DFT results

PBEsol+DMFT run on MoZn₇ (space group Fm-3m) finished: coefficient of the T-linear term in the electronic heat capacity = 6.336 mJ/(mol K²)
PBEsol+DMFT run on Cr₅Co(100) surface (space group Cmmm), 4.0 Å film finished: coefficient of the T-linear term in the electronic heat capacity = 57.270 mJ/(mol K²)
PBEsol+DMFT run on Co2Pt (space group Cmcm) finished: coefficient of the T-linear term in the electronic heat capacity = 50.73 mJ/(mol K²)
PBEsol+DMFT run on Nb₃AuN (space group Pm-3m) finished: coefficient of the T-linear term in the electronic heat capacity = 12.980 mJ/(mol K²)
PBEsol+DMFT run on Ni (space group Fm-3m), +1.5% uniaxial strain along [111] finished: coefficient of the T-linear term in the electronic heat capacity = 23.23 mJ/(mol K²); vs measured: unstrained Ni (fcc, Fm-3m): Sommerfeld coefficient 7.28 mJ/(mol K²) (specific heat)
PBEsol+DMFT run on NbIrGa₅ (space group P4/mmm), on the lattice of ZrIrGa5 finished: coefficient of the T-linear term in the electronic heat capacity = 7.567 mJ/(mol K²)
PBEsol+DMFT run on RhZn2Ga (space group P21/m), -1% biaxial strain in the (001) plane finished: coefficient of the T-linear term in the electronic heat capacity = 3.400 mJ/(mol K²)
PBEsol+DMFT run on α-TiPt(110) surface, 4.7 Å film finished: coefficient of the T-linear term in the electronic heat capacity = 6.314 mJ/(mol K²)
PBEsol+DMFT run on TiZrVTe₆ (space group Cm) finished: coefficient of the T-linear term in the electronic heat capacity = 52.470 mJ/(mol K²)
PBEsol+DMFT run on MgRuO₄ (space group Pnc2), -0.8% biaxial strain in the (001) plane finished: coefficient of the T-linear term in the electronic heat capacity = 9.642 mJ/(mol K²)
PBEsol+DMFT run on La2Co3Ga (space group R-3m) finished: coefficient of the T-linear term in the electronic heat capacity = 10.746 mJ/(mol K²)
PBEsol+DMFT run on Ti2VPtN (space group Cmmm) finished: coefficient of the T-linear term in the electronic heat capacity = 11.110 mJ/(mol K²)
PBEsol+DMFT run on Nb3Cd2 (space group Fmmm) finished: coefficient of the T-linear term in the electronic heat capacity = 6.805 mJ/(mol K²)
PBEsol+DMFT run on DyFe3B2 (space group P6/mmm), +6.75% shear strain between [11-20] and [0001] finished: coefficient of the T-linear term in the electronic heat capacity = 27.966 mJ/(mol K²)
PBEsol+DMFT run on Cr₂B₃ (space group Cmcm) finished: coefficient of the T-linear term in the electronic heat capacity = 10.560 mJ/(mol K²)
PBEsol+DMFT run on RhIn (space group R-3m) finished: coefficient of the T-linear term in the electronic heat capacity = 4.384 mJ/(mol K²)
PBEsol+DMFT run on WRh (space group P4/mmm) finished: coefficient of the T-linear term in the electronic heat capacity = 2.346 mJ/(mol K²)
PBEsol+DMFT run on Zr₂TiPt₄Si₄ (space group Immm), +1.2% uniaxial strain along [010] finished: coefficient of the T-linear term in the electronic heat capacity = 6.61 mJ/(mol K²)
PBEsol+DMFT run on Ba₂MoO₄(001) surface (space group I4/mmm), 20.2 Å film finished: coefficient of the T-linear term in the electronic heat capacity = 16.744 mJ/(mol K²)
PBEsol+DMFT run on CoPt₅ (space group Cmmm) finished: coefficient of the T-linear term in the electronic heat capacity = 85.74 mJ/(mol K²)
PBEsol+DMFT run on Ti3Mn2Fe (space group P4/mmm) finished: coefficient of the T-linear term in the electronic heat capacity = 14.388 mJ/(mol K²)
PBEsol+DMFT run on VCuAl (space group P4/nmm) finished: coefficient of the T-linear term in the electronic heat capacity = 4.881 mJ/(mol K²)
PBEsol+DMFT run on Mo₂WMn₆Pt₃ (space group C2/m) finished: coefficient of the T-linear term in the electronic heat capacity = 88.90 mJ/(mol K²)
PBEsol+DMFT run on Ti3AlC (space group Pm-3m) finished: coefficient of the T-linear term in the electronic heat capacity = 7.580 mJ/(mol K²)
PBEsol+DMFT run on RuO₂ (space group P4₂/mnm) finished: coefficient of the T-linear term in the electronic heat capacity = 13.329 mJ/(mol K²); vs measured: Sommerfeld coefficient 5.13 mJ/(mol K²) (from 1.1 to 10 K, from the heat capacity, on a single crystal)
PBEsol+DMFT run on LaRhGa(100) surface (space group P4/nmm), 10.7 Å film finished: coefficient of the T-linear term in the electronic heat capacity = 6.261 mJ/(mol K²)
PBEsol+DMFT run on Ti₃CuN₂ (space group P6₃/mmc), on the lattice of Ti3ZnN2 finished: coefficient of the T-linear term in the electronic heat capacity = 13.704 mJ/(mol K²)
PBEsol+DMFT run on Nb2CSe2 (space group P-3m1) finished: coefficient of the T-linear term in the electronic heat capacity = 2.665 mJ/(mol K²)
PBEsol+DMFT run on TiCuGa2 (space group C2/m) finished: coefficient of the T-linear term in the electronic heat capacity = 4.432 mJ/(mol K²)
PBEsol+DMFT run on LiAgRuH₆ (space group P-6m2) finished: coefficient of the T-linear term in the electronic heat capacity = 8.316 mJ/(mol K²)
PBEsol+DMFT run on Ti₂Co₃Al (space group P4/mmm), -2.25% biaxial strain in the (001) plane finished: coefficient of the T-linear term in the electronic heat capacity = 25.008 mJ/(mol K²)
PBEsol+DMFT run on CoAlSi (space group P4/nmm) finished: coefficient of the T-linear term in the electronic heat capacity = 3.915 mJ/(mol K²)